Calculated properties

Task: estimate the r2SCAN meta-GGA result for ZnGa17N18 (space group Cm) (remark: the magnetic order is undecided).
Answer: net magnetization 0.0 μB per atom

Q: What does r2SCAN meta-GGA give for Co₄Pt₅ (space group I4/mmm)?
A: The net magnetization is 1.1 μB per atom.

Task: estimate the r2SCAN+rVV10 result for Fe₃MnB₂ (space group Fmm2).
Answer: net magnetization 1.6 μB per atom

Q: What does r2SCAN+U give for Sr₂FeReO₆ (space group C2/m)?
A: The net magnetization is 0.3 μB per atom.
Experimentally, Sr2FeReO6 (double perovskite, I4/m) has a saturation moment per atom of 0.27 μB.

Q: What does r2SCAN meta-GGA give for NiZrTe₂ (space group P3̄m1)?
A: The net magnetization is 0.0 μB per atom.

Task: estimate the GGA-PBEsol result for Co₃AgCu₂(112̄0) surface (space group P3m1) (7.7 Å thin film).
Answer: net magnetization 0.8 μB per atom

Task: estimate the r2SCAN meta-GGA result for Mg₃IrO₆ (space group P3̄1c) (remark: the magnetic order is undecided).
Answer: net magnetization 0.0 μB per atom

Task: estimate the MS-B86bl result for Co5Pt2PdNi2 (space group P4/mmm).
Answer: net magnetization 1.2 μB per atom

Q: What does GGA-PBEsol give for LaPr₄GaH₄ (space group P3̄m1) (remark: 4f moments left out)?
A: The net magnetization is 0.0 μB per atom.

Q: What does r2SCAN meta-GGA give for MnCoB₂ (space group Amm2)?
A: The net magnetization is 0.9 μB per atom.
As measured, Co0.5Mn0.5B (alloy, Pnma) has a saturation moment per atom of 0.4245 μB (VSM).

Task: estimate the r2SCAN+U result for CoCr₃(PO₄)₆ (space group P1).
Answer: net magnetization 0.2 μB per atom

Task: estimate the r2SCAN meta-GGA result for Mo₆MnFeAl₄C₄ (space group Cm) (+1.6% strain applied along the [010] axis).
Answer: net magnetization 0.2 μB per atom

Q: What does r2SCAN+rVV10 give for NaPtGa2 (space group P-3m1)?
A: The net magnetization is 0.0 μB per atom.

Q: What does r2SCAN meta-GGA give for VCo₅Pt₆ (space group Immm)?
A: The net magnetization is 0.8 μB per atom.

Q: What does r2SCAN+rVV10 give for NdPd₃H₄ (space group P4mm) (remark: 4f moments left out)?
A: The net magnetization is 0.0 μB per atom.

Task: estimate the r2SCAN meta-GGA result for Ca₂Fe₃Al₉ (space group C2/c).
Answer: net magnetization 0.1 μB per atom

Q: What does r2SCAN meta-GGA give for PtSi₃ (space group R3̄m)?
A: The net magnetization is 0.0 μB per atom.

Q: What does r2SCAN meta-GGA give for Na₆AgCl₈ (space group Fm3̄m)?
A: The net magnetization is 0.1 μB per atom.

Q: What does r2SCAN+U give for YNi₂SbO₆ (space group R3)?
A: The net magnetization is 0.0 μB per atom.

Task: estimate the r2SCAN meta-GGA result for InSn4Te5 (space group I4/m).
Answer: net magnetization 0.0 μB per atom

Q: What does r2SCAN+rVV10 give for Ta₄Se₉ (space group Cmcm)?
A: The net magnetization is 0.0 μB per atom.

Q: What does vdW-DF3-opt2 give for Sc₃AsTe₂ (space group C2/m)?
A: The net magnetization is 0.0 μB per atom.

Task: estimate the HSE06 hybrid DFT result for Y₂CS (space group R3̄m).
Answer: net magnetization 0.0 μB per atom

Q: What does r2SCAN meta-GGA give for MnCrSi₂ (space group P2₁)?
A: The net magnetization is 0.7 μB per atom.